{"compound": "cubic double perovskite NaBa2OsO6", "method": "r2SCAN", "imaginary part of the dielectric constant due to interband transitions at 0.5 eV": 1.7, "imaginary part of the dielectric constant due to interband transitions at 0.75 eV": 0.14, "imaginary part of the dielectric constant due to interband transitions at 1 eV": 0.00, "imaginary part of the dielectric constant due to interband transitions at 1.25 eV": 0.00, "imaginary part of the dielectric constant due to interband transitions at 1.5 eV": 0.00, "imaginary part of the dielectric constant due to interband transitions at 2 eV": 0.43}
{"compound": "BaVO3Cl", "space_group": "Pnma, orthorhombic", "system": "T/K = 300", "method": "r2SCAN", "cutoff frequency for 50% of the phonon heat transport in 100 nm grains [cm^-1]": 144, "cutoff frequency for 90% of the phonon heat transport in 100 nm grains [cm^-1]": 479}
{"compound": "Sb3AsTe6 (001) surface", "space_group": "P2_1/m, monoclinic", "system": "Te-terminated, with Sb, Te and Te beneath, from the bulk band edges", "method": "r2SCAN+rVV10", "surface electron affinity [eV]": 4.35}
{"compound": "C-type VP3O9", "space_group": "Cc", "method": "r2SCAN+U", "average Bader charge of V [e]": 2.11, "average Bader charge of P [e]": 3.91, "average Bader charge of O [e]": -1.54}
{"compound": "MnFe2Si3", "space_group": "Cmmm", "system": "on the lattice of MnFe2Ge3", "method": "r2SCAN", "magnetization M [Bohr magnetons per atom]": 1.02}
{"compound": "cubic boron arsenide", "space_group": "F-43m, cubic", "system": "Ge(As), growth conditions most conducive to defect formation", "method": "r2SCAN with HSE06 band edges", "defect formation enthalpy with the Fermi energy at midgap [eV]": 0.88}
{"compound": "wurtzite cadmium selenide", "space_group": "P6_3mc, hexagonal", "system": "Ti(Cd), growth conditions most conducive to defect formation", "method": "r2SCAN+rVV10 with HSE06 band edges", "defect formation enthalpy with the Fermi energy at midgap [eV]": 0.44}
{"compound": "brownmillerite-type dicalcium ferrite", "method": "r2SCAN+U", "elastic stiffness constant C33 [GPa]": 227, "elastic stiffness constant C44 [GPa]": 68.6, "elastic stiffness constant C66 [GPa]": 65.5}
{"compound": "Cu2CdSiSe3S", "space_group": "Cm, monoclinic", "system": "Al(Si), growth conditions most conducive to defect formation", "method": "r2SCAN with HSE06 band edges", "formation energy (charge 0, Fermi level at VBM) [eV]": 1.18, "formation energy (charge -1, Fermi level at VBM) [eV]": 1.26}
{"compound": "AlB2-type MgB2", "space_group": "P6/mmm", "system": "Mo substituting for Mg, 1 in 8", "method": "r2SCAN+rVV10", "average DOS within approximately ±0.4 eV of the Fermi level [states/eV per atom]": 0.296}
{"compound": "Hf5Rh6Au", "space_group": "Immm, orthorhombic", "method": "r2SCAN", "elastic stiffness constant C44 [GPa]": 79.1, "elastic stiffness constant C55 [GPa]": 54.1, "elastic stiffness constant C66 [GPa]": 45.9}
{"compound": "Fe2P-type Pt2Ge", "space_group": "P-62m, hexagonal", "method": "r2SCAN+rVV10", "formation energy from the elements [eV atom⁻¹]": -0.36}
{"compound": "Pt2Si (100) (I4/mmm) on a ZrO2 (111) (P2_1/c) substrate", "method": "r2SCAN+rVV10", "smallest cross-interface atomic separation [Å]": 1.70, "interfacial dipole [eV]": 1.11}
{"compound": "a-O66.67Si33.33", "system": "Cl(i), arithmetic mean over sites", "method": "HSE06", "remark": "this method failed its lab check; a learned potential made the glass; HSE06 spreads holes too much in silica", "(1+/0) CTL above the VBM [eV]": 1.70, "(1+/0) CTL below the CBM [eV]": 5.79, "(0/1-) CTL above the VBM [eV]": 3.41, "(0/1-) CTL below the CBM [eV]": 4.08}
{"compound": "LiRu2Si", "space_group": "Fm-3m", "method": "PBEsol", "lowest ω_opt(Γ) (< 0 if imaginary) [cm^-1]": 188.3}
{"compound": "C4N4S3", "space_group": "Pbcn, orthorhombic", "method": "r2SCAN+rVV10", "energy above the ground-state hull [meV atom⁻¹]": 564, "cohesion energy [eV atom⁻¹]": 4.84, "mass density [g/cm³]": 1.96}
{"compound": "Pb3VO4(PO4)", "space_group": "R3m", "method": "r2SCAN+rVV10", "cell volume per atom [Å3/atom]": 13.9}
{"compound": "Ba2ZnAsP", "space_group": "Pmmn, orthorhombic", "method": "HSE06", "high-frequency dielectric constant": 8.67, "refractive index n": 2.94, "birefringence Δn": 0.379, "optical reflectivity at photon energies below Eg": 0.243, "clamped-ion polarisability [Å³ per formula unit]": 25.3}
{"compound": "MgS (100) (Fm-3m) covered by Ag3Sn (100) (Pmmn)", "method": "r2SCAN+rVV10 with HSE06 band edges", "remark": "this method failed a lab check: a barrier's change between two metals on one substrate", "n-type barrier height [eV]": 1.70, "p-type barrier height [eV]": 2.13}
{"compound": "Nb3Mn8Ir", "space_group": "P3m1, trigonal", "method": "r2SCAN", "elastic stiffness constant C11 [GPa]": 222, "elastic stiffness constant C12 [GPa]": 27.1, "elastic stiffness constant C13 [GPa]": 54.9, "elastic stiffness constant C33 [GPa]": 271, "elastic stiffness constant C44 [GPa]": 81.6, "elastic stiffness constant C14 [GPa]": 0.9}
{"compound": "Zr2TiMoC4", "space_group": "R3m, rhombohedral", "system": "V(Zr)× (site 2 of 2), simulation box of 32 atoms", "method": "BEEF-vdW", "average DOS within approximately ±0.4 eV of the Fermi level [states/eV per atom]": 0.366}
{"compound": "Sr3Cr2O8", "space_group": "R-3m, rhombohedral", "method": "r2SCAN+D3", "magnetization M [Bohr magnetons per atom]": 0.15, "expt.": "Sr3Cr2O8 (monoclinic, orbitally ordered, C2/c): saturation moment per atom = 0.1515 μB (single crystal, in a saturating field, 1.5 K, pulsed high-field magnetisation)"}
{"compound": "CsPbGaF6", "space_group": "P312, trigonal", "method": "r2SCAN", "Vzz(Cs) [×10²¹ V/m²]": -4.72, "(Vxx − Vyy)/Vzz at the Cs site": 0.00, "absolute value of the nuclear quadrupole coupling constant of cesium [MHz]": 0.391, "position of the highest-frequency peak in the cesium NQR spectrum [MHz]": 0.084, "Vzz(Pb) [×10²¹ V/m²]": 17.8, "(Vxx − Vyy)/Vzz at the Pb site": 0.00}
{"compound": "C15H12N2O4S", "space_group": "P-1, triclinic", "method": "r2SCAN+rVV10 shifted to the HSE06 gap", "zero-frequency electronic refractive index": 1.99, "high-frequency dielectric constant": 3.96, "589 nm refractive index": 2.39, "birefringence Δn at long wavelengths": 0.771, "birefringence value (Δn) at λ = 589 nm": 1.611, "photon energy hν at the 1 per micron onset of direct absorption [eV]": 2.40}
{"compound": "TlCdPaBr6", "space_group": "P-31c", "method": "r2SCAN+rVV10", "first-neighbor distance r(Pa–Br) [Å]": 2.82, "first-neighbor distance r(Cd–Br) [Å]": 3.00, "first-neighbor distance r(Tl–Br) [Å]": 3.26}
{"compound": "NaV5Te8", "space_group": "Cm", "method": "r2SCAN+rVV10", "Vzz(Na) [×10²¹ V/m²]": 0.32, "(Vxx − Vyy)/Vzz at the Na site": 0.61, "absolute value of the nuclear quadrupole coupling constant of sodium [MHz]": 0.815, "position of the highest-frequency peak in the sodium NQR spectrum [MHz]": 0.432}
{"compound": "Cs2CdBr3Cl", "space_group": "Immm", "method": "r2SCAN+rVV10", "cell volume per atom [Å3/atom]": 36.4}
{"compound": "PtTi3S8", "space_group": "R-3m, rhombohedral", "system": "n-type carriers", "method": "HSE06 with spin–orbit coupling", "Seebeck coefficient at 300 K and a carrier concentration of 1e+18 cm⁻³ [μV/K]": -486, "Seebeck coefficient at 300 K and a carrier concentration of 1e+19 cm⁻³ [μV/K]": -294, "Seebeck coefficient at 300 K and a carrier concentration of 1e+20 cm⁻³ [μV/K]": -135, "Seebeck coefficient at 300 K and a carrier concentration of 1e+21 cm⁻³ [μV/K]": -82}
{"compound": "Mg8Ga3Sn2", "space_group": "Cmmm, orthorhombic", "method": "r2SCAN", "average imaginary part of the interband relative permittivity (800–2500 nm)": 26}
{"compound": "Ca4Ag2O", "space_group": "I4/mmm, tetragonal", "method": "r2SCAN", "D(EF) [per eV per atom]": 0.29}
{"compound": "C9H7Cl2NO", "space_group": "P-1, triclinic", "method": "r2SCAN with spin–orbit coupling", "r²SCAN bandgap including SOC [eV]": 1.99}
{"compound": "CdBeSe2", "space_group": "Pmc21", "method": "r2SCAN", "Vzz(Cd) [×10²¹ V/m²]": -4.63, "(Vxx − Vyy)/Vzz at the Cd site": 0.44, "Vzz(Be) [×10²¹ V/m²]": -0.093, "(Vxx − Vyy)/Vzz at the Be site": 0.83, "absolute value of the nuclear quadrupole coupling constant of beryllium [MHz]": 0.119, "position of the highest-frequency peak in the beryllium NQR spectrum [MHz]": 0.066}